Simulation summary

Calculations on BiScO3 [R3c] with HSE06 yield an electronic permittivity of 5.09, a refractive index of 2.26, a birefringence of 0.055, a reflectance below the gap of 0.149 and an electronic polarisability of 9.50 Å³ per formula unit.
With r2SCAN, we obtain for brannerite-type ZnV2O6 [C2/m] (ε_[001] = +1%, uniaxial) a hole mass (harmonic mean over directions) of 1.277 m_e, an energy relative to the unstrained cell of 0.182 meV/atom and a uniaxial stress, positive in tension of 0.839 GPa.
Calculations on Mg4PdAu5 [C2/m] with r2SCAN yield a states at the Fermi level of 0.29 per eV per atom.
Calculations on La2HgO4 [C2/m] with a fit to the RPA's screening (on r2SCAN's bands) yield an inverse range of the screening of 1.35 Å⁻¹.
With HSE06, we obtain for CsLiEu2O4 [Cmcm] a computed band gap of 2.94 eV.
Calculations on Fe2Co2Ni2GaAl [P-4m2] with r2SCAN yield a mean Bader basin volume (Fe) of 10.9 Å³, a mean Bader basin volume (Co) of 13.4 Å³, a mean Bader basin volume (Ni) of 13.6 Å³, a mean Bader basin volume (Ga) of 12.0 Å³ and a mean Bader basin volume (Al) of 5.9 Å³.
With r2SCAN+rVV10, we obtain for non-crystalline 81SnO2-10.7Al2O3-8.3In2O3 (mol%) (remark: a learned potential made the glass) a density of 6.194 g/cm³, a Young's modulus of 133.427 GPa, a mean coordination of the cations of 5.684, a mean bond length of 2.047 Å and a formation energy of -1.976 eV/atom.
With r2SCAN with HSE06 band edges, we obtain for interstitial tantalum in AgTaO3 [R-3c] (in equilibrium with the host's decomposition products) a formation energy with Fermi level at valence band top (charge +3) of 4.09 eV and a formation energy with Fermi level at valence band top (charge +1) of 10.36 eV.
Calculations on Zr3Cu2Zn [Cmmm] with r2SCAN yield a plasma frequency of 3.07 eV, a rms Fermi velocity of 3.18 ×10⁵ m/s, a resistivity times mean free path of 18.7 ×10⁻¹⁶ Ω m², a lowest plasma frequency of 2.94 eV, a highest plasma frequency of 3.15 eV and a resistivity times mean free path along best axis of 17.6 ×10⁻¹⁶ Ω m².
With r2SCAN+U, we obtain for Mn(BF4)2 [Pnma] a net moment of 0.00 μB per atom.
With r2SCAN with spin–orbit coupling, we obtain for La2ScGaO6 [P21/c] a valence spin splitting of 0.00 meV, a valence spin splitting coefficient α of 0.00 eV Å, a conduction spin splitting of 0.00 meV and a conduction spin splitting coefficient α of 0.00 eV Å.
Calculations on ZrNbGe [I4/mmm] with r2SCAN (remark: metallic, and in good metals electrons carry most of the heat) yield a bulk over shear modulus of 2.25, a longitudinal sound speed of 5.63 km/s, a transverse sound speed of 2.98 km/s, a mean sound speed of 3.33 km/s, a Debye temperature of 374 K and a minimum lattice thermal conductivity of 0.92 W/(m K).
With r2SCAN with HSE06 band edges, we obtain for La vacancy in La3AgSiSe7 [P63] (in the growth that favours it most) (remark: further charges may be stable) a formation energy with Fermi level in mid gap of 1.03 eV.
Calculations on YZr3F15 [C2/c] with HSE06 yield a computed least direct gap of 8.16 eV and a computed band gap with spin-orbit coupling of 8.13 eV.
Calculations on Ni2AuCuN [P4/mmm] with PBEsol+DMFT yield a largest lasting moment of a d shell in the paramagnet of 0.146 μB, a largest instantaneous moment of a d shell of 1.038 μB and a mass enhancement of the quasiparticles of 1.514.
With optB88-vdW, we obtain for wurtzite CdSe an isotropic shear modulus of 13.2 GPa, an isotropic Young's modulus of 36.2 GPa, an isotropic Poisson's ratio of 0.372, an elastic constant C11 of 65.6 GPa, an elastic constant C12 of 40.9 GPa and an elastic constant C13 of 34.1 GPa. Experiment gives it a shear modulus of 15.3 GPa, a Young's modulus of 42 GPa, a Poisson's ratio of 0.37, a C11 of 74.9 GPa (wurtzite, single crystal, 298 K, adiabatic), a C12 of 45.2 GPa (single crystal, 298 K) and a C13 of 39.26 GPa (wurtzite, single crystal, 298 K, adiabatic).
With r2SCAN, we obtain for CaSc2ZrO6 [R3] a strongest Raman line of 527 cm-1, a strongest Raman line percent of area of 22, a strongest Raman line efficiency of 100 ×10⁻⁹ per cm per sr, a total Raman efficiency of 470 ×10⁻⁹ per cm per sr and a mean electronic permittivity of 4.17.
Calculations on Mg2Cr2O7 [C2/m] with r2SCAN+U yield an elastic constant (C46) of 4.1 GPa.
With r2SCAN, we obtain for Ca2PtN2 [I4/mmm] an elastic constant (C11) of 148 GPa, an elastic constant (C12) of 51.4 GPa, an elastic constant (C13) of 50.8 GPa, an elastic constant (C33) of 272 GPa, an elastic constant (C44) of 44.3 GPa and an elastic constant (C66) of 63.1 GPa.
Calculations on SrAg2O2 [I41/amd] with r2SCAN with spin–orbit coupling yield a undoped conductivity over relaxation time (a, 900 K) of 0.00011 ×10¹⁸ per Ω m s and a undoped conductivity over relaxation time (c, 900 K) of 0.00029 ×10¹⁸ per Ω m s.
With r2SCAN, we obtain for CaYPd5Ge2 [P4/mmm] a resistivity times mean free path along worst axis of 15.8 ×10⁻¹⁶ Ω m².
Calculations on Hf3RhPd2Ga3 [P-6] with r2SCAN yield a field gradient Vzz (Hf) of 9.54 ×10²¹ V/m², a field gradient's asymmetry (Hf) of 0.18, a quadrupole coupling size (Hf) of 778 MHz, a highest NQR line (Hf) of 166 MHz, a field gradient Vzz (Rh) of 14.8 ×10²¹ V/m² and a field gradient's asymmetry (Rh) of 0.00.
With r2SCAN, we obtain for a (111)-oriented surface of Mg2Sc6N [Fm-3m] (15.7 Å slab) a computed band gap of 0.00 eV.
Calculations on Rb2GaPu3O12 [C2/m] with r2SCAN+U yield an electrons per atom (filled shells, Rb 4p) of 6.0, a band centre from the valence band top (filled shells, Rb 4p) of -9.70 eV, an electrons per atom (filled shells, Ga 4s) of 0.5, a band centre from the valence band top (filled shells, Ga 4s) of -7.38 eV, an electrons per atom (filled shells, Ga 4p) of 0.6 and a band centre from the valence band top (filled shells, Ga 4p) of -4.46 eV.
Calculations on Cmcm CaTi2O4(001) on F-43m CdTe(100) with r2SCAN+rVV10 (remark: this method failed a lab check: work of separation) yield a work of separation of 1.21 J/m².
Calculations on MgBe2Te3 [Cc] with r2SCAN yield a net moment of 0.00 μB per atom.
Calculations on LiAgF4 [C2/m] with r2SCAN yield an electron density of states mass of 3.5 m_e, an effective density of conduction states at 300 K of 1.6e+20 per cm³, a hole mass of 3.0 m_e, a hole density of states mass of 7.1 m_e, an effective density of valence states at 300 K of 4.8e+20 per cm³ and a distance to the next valence band of 0.42 eV.
Calculations on Ti3TeSe5 [P31m] with LDA yield a density of states within about 0.4 eV of the Fermi level of 0.417 states/eV per atom.
Calculations on Fr2ZnGe [Cmcm] with r2SCAN shifted to the HSE06 gap yield a refractive index at 589 nm (along a) of 3.17, a refractive index at 589 nm (along b) of 3.98 and a refractive index at 589 nm (along c) of 3.88.
With r2SCAN+rVV10 with HSE06 band edges, we obtain for a substitutional nitrogen impurity at the tellurium site in ordered MgTe0.5Se0.5 [Cm] (at (0.67, 0, 0.53), Wyckoff 2a) (remark: further charges may be stable) a zero phonon line (electron capture at charge 0) of 2.42 eV, a relaxation energy (electron capture at charge 0) of 0.52 eV, a mean phonon energy (electron capture at charge 0) of 25 meV, a lower bound on the Huang Rhys factor (electron capture at charge 0) of 20.5, a classical barrier to nonradiative capture (electron capture at charge 0) of 1.76 eV and an emission peak if radiative (electron capture at charge 0) of 1.91 eV.
With r2SCAN with spin–orbit coupling, we obtain for electrons in beta-PrZnPO [R-3m] a highest power factor over relaxation time (300 K) of 23 ×10¹⁰ W/(m K² s), a highest power factor over relaxation time (600 K) of 51 ×10¹⁰ W/(m K² s) and a highest power factor over relaxation time (900 K) of 71 ×10¹⁰ W/(m K² s).
Calculations on 3R-MoSe2 [R3m] (T = 300 K) with r2SCAN+rVV10 yield a lattice thermal conductivity (a) of 50 W/(m K), a lattice thermal conductivity (b) of 50 W/(m K) and a lattice thermal conductivity (c) of 2.5 W/(m K). As measured, MoSe2 (P63/mmc) has a thermal conductivity of 35 W/(m K) (in the basal plane, 295 K, time-domain thermoreflectance) and a thermal conductivity of 2.5 W/(m K) (along c, 295 K, time-domain thermoreflectance).